cubic CrAsSe [P213, No. 198]; hybrid DFT (HSE06); calculated band gap 1.5 eV
hexagonal Ir4Co5Ni [P-6m2, No. 187]; DFT (r2SCAN); calculated band gap 0.0 eV
monoclinic AgBiO3 [C2/m, No. 12]; hybrid DFT (HSE06); calculated band gap 0.2 eV; vs observed: AgBiO3 (R-3): optical gap = 0.87 eV (diffuse reflectance)
rhombohedral CaYAsS [R3m, No. 160], on the lattice of CaYPS; hybrid DFT (HSE06); calculated band gap 0.9 eV
monoclinic InAlF4 [C2/c, No. 15]; DD-r2SCANH with spin-orbit coupling; calculated band gap 4.3 eV
trigonal C5N6 [P3221, No. 154]; DD-RSH-CAM; calculated band gap 5.2 eV
Bi2SSe2 [R3m], sheet, 2 layers; HSE06+D3; calculated band gap 1.2 eV
orthorhombic Ga4PNSb2 [Pmm2, No. 25]; hybrid DFT (HSE06); calculated band gap 0.0 eV
tetragonal RbBa2Cr2Cl11 [I4/mmm, No. 139]; hybrid DFT (HSE06); calculated band gap 3.9 eV
ZnAlAsSe [R3m], -1% biaxial strain in the (0001) plane; GW (G0W0 from r2SCAN); calculated band gap 2.7 eV
hexagonal Y6CoBiSb [P-6, No. 174]; SCAN; calculated band gap 0.0 eV
cubic BeO [Pm-3n, No. 223]; hybrid DFT (HSE06); calculated band gap 7.1 eV; vs observed: BeO (P63mc): band gap = 10.6 eV
half-Heusler ZrNiSn [F-43m]; DFT (r2SCAN); calculated band gap 0.6 eV; vs observed: band gap = 0.46 eV (activation of high-temperature resistivity)
beta-CuCNS [P63mc, No. 186]; DFT (PBEsol); calculated band gap 1.9 eV; vs observed: band gap = 3.6 eV
MgCd2Se2Te [Imm2]; r2SCAN0; calculated band gap 2.9 eV
orthorhombic RbNaMgP2O7 [Cmc21, No. 36]; hybrid DFT (HSE06); calculated band gap 6.0 eV